With SevenNet-l3i5 (machine-learned potential), we obtain for Ti6NiAs2 in P-62m (remark: without LO-TO splitting) a highest zone-center phonon of 290 cm⁻¹.
With HSE06, we obtain for CaFeSn2O6 in P4_2/nmc, no. 137 a computed least direct gap of 1.57 eV and a computed band gap with spin-orbit coupling of 1.44 eV.
With r2SCAN, we obtain for BiSiF7 in P21 (remark: signs depend on the cell's orientation) a piezoelectric stress coefficient (e14) of 0.00 C/m², a piezoelectric stress coefficient (e16) of -0.35 C/m², a piezoelectric stress coefficient (e21) of -0.34 C/m², a piezoelectric stress coefficient (e22) of -0.61 C/m², a piezoelectric stress coefficient (e23) of -0.20 C/m² and a piezoelectric stress coefficient (e25) of -0.21 C/m².
With r2SCAN, we obtain for Ruddlesden–Popper Sr4Ru3O10 in Cmce, no. 64 (remark: the magnetic order is undecided) a largest atomic moment of 1.19 μB, a magnetisation of 0.32 T, a size of the spin polarisation at Fermi level of 100 % and a lead of parallel spins over the best other order of 1 meV per magnetic atom.
Calculations on cubic CuBr(110) grown on tetragonal AlInAs2(112) [zincblende (110)], coincidence cell 2 with r2SCAN+rVV10 with dielectric-dependent hybrid r2SCAN band edges (remark: this method missed its lab check) yield a valence offset (film less substrate) of -0.67 eV and a conduction offset (film less substrate) of 0.42 eV.
Calculations on Ce3CmZr4O14 in R-3m, no. 166 with r2SCAN+U yield an electrons per atom (filled shells, Cm 5f) of 7.1, a band centre from the valence band top (filled shells, Cm 5f) of -3.01 eV, an electrons per atom (filled shells, Zr 4d) of 1.7, a band centre from the valence band top (filled shells, Zr 4d) of -5.38 eV, an electrons per atom (filled shells, O 2p) of 4.9 and a band centre from the valence band top (filled shells, O 2p) of -4.37 eV.
Calculations on Mg on the Y site (MgY) in Y3Ga5O12 in Ia-3d, no. 230 with DD-RSH-CAM (remark: further charges may be stable) yield a transition level above valence band (0/-1) of 2.29 eV and a transition level below conduction band (0/-1) of 4.50 eV.
With HSE06, we obtain for NaTlSnF6 in P312, no. 149 a computed least direct gap of 5.70 eV, a computed band gap with spin-orbit coupling of 5.43 eV and a computed least direct gap with spin-orbit coupling of 5.62 eV.
With r2SCAN+rVV10 with HSE06 band edges, we obtain for Al on the Mg site (AlMg) in B3 MgSe (under the most favorable growth conditions for the defect) (remark: further charges may be stable) a formation energy with Fermi level in mid gap of -0.32 eV.
In experiments on unstrained MgB2 (P6/mmm), the volume is 9.68 Å³/atom (diffraction). With PET-OMAD-S (machine-learned potential), we obtain for AlB2-type MgB2 in P6/mmm, no. 191 (under uniaxial strain of +1.5% in the [11-20] direction) a volume of 10 Å³ per atom.
With r2SCAN, we obtain for Ni3Al4 in I4/mmm, no. 139 a density of 5.16 g/cm³, a cohesive energy of 4.67 eV/atom and a states at Fermi level of 0.35 per eV per atom.
With r2SCAN+rVV10, we obtain for AgRh2Ir3Sb4Te2Se6 in P3, no. 143 a volume of 21 Å³ per atom.
Calculations on O on the F site (OF) in ZnAu2F8 in P2_1/c, no. 14 (Wyckoff 4e, fractional coordinates (0.07, 0.1, 0.19), defect formation energy minimized over allowed chemical potentials) with r2SCAN with HSE06 band edges yield a formation energy with Fermi level in mid gap of 2.02 eV.
With r2SCAN, we obtain for Ca2Ir3PdGe4 in P-4m2 a permittivity at 633 nm (ε1) of -11 and a permittivity at 633 nm (ε2) of 13.
Calculations on SnZnSe2 in P3m1, no. 156 (2 GPa) with vdW-DF-cx yield a computed smallest direct gap of 0.267 eV.
With PBEsol+DMFT at 600 K with a fixed double counting, paramagnetic, we obtain for Ti2Nb7WSe16 in P-6m2, no. 187 (double counting: fixed, bands: pbesol, kelvin: 600) a paramagnet's gap by DMFT of 0.0 eV, a mass enhancement by DMFT of 2.49, an electronic heat capacity coefficient γ by DMFT, per formula unit of 159.1 mJ/(mol K²), a paramagnet's largest lasting local moment along one axis by DMFT of 0.88 μB and a largest instantaneous local moment along one axis by DMFT of 1.69 μB.
Calculations on YNi12 in I4/mmm with r2SCAN yield a nearest neighbours (Ni–Ni) of 2.32 Å and a nearest neighbours (Y–Ni) of 2.90 Å.
With r2SCAN+D4, we obtain for telluronevskite (Bi3TeSe2) a bulk modulus of 32 GPa.
Calculations on Co2ZnSi in Fm-3m with r2SCAN yield a bulk modulus of 214 GPa.
Calculations on Tl3MgNi2F9 in P-3m1, no. 164 with r2SCAN+U yield a Neel temperature of 49 K, a mean field temperature of 110 K, a Curie Weiss temperature of -116 K, a magnon bandwidth of 28 meV, a fastest magnon speed of 10 km/s and a slowest magnon speed of 3.0 km/s.
Calculations on MgSn2S2Se in Immm, no. 71 with LAK yield a volume of 25 Å³ per atom.
With r2SCAN, we obtain for Fe12NiGe3 in Pm-3m, no. 221 an electrons per atom (filled shells, Fe 3d) of 6.8, a band centre from the Fermi level (filled shells, Fe 3d) of -2.68 eV, an electrons per atom (filled shells, Ni 3d) of 8.9, a band centre from the Fermi level (filled shells, Ni 3d) of -1.95 eV, an electrons per atom (filled shells, Ge 4s) of 1.5 and a band centre from the Fermi level (filled shells, Ge 4s) of -10.04 eV.
With r2SCAN, we obtain for CsTl(HF2)2 in I422, no. 97 a field gradient Vzz (H) of 0.79 ×10²¹ V/m², a field gradient's asymmetry (H) of 0.04, a quadrupole coupling size (H) of 0.055 MHz, a highest NQR line (H) of 0.041 MHz, a field gradient Vzz (F) of 9.77 ×10²¹ V/m² and a field gradient's asymmetry (F) of 0.29.
With a dielectric-dependent hybrid+SOC, we obtain for La0.5Y0.5ScO3/NaTaO3, coherently strained to (001)-oriented La0.5Y0.5ScO3 a hole barrier from the first layer into the second of 0.119 eV, a computed first layer's gap of 6.313 eV and a computed second layer's gap of 4.047 eV.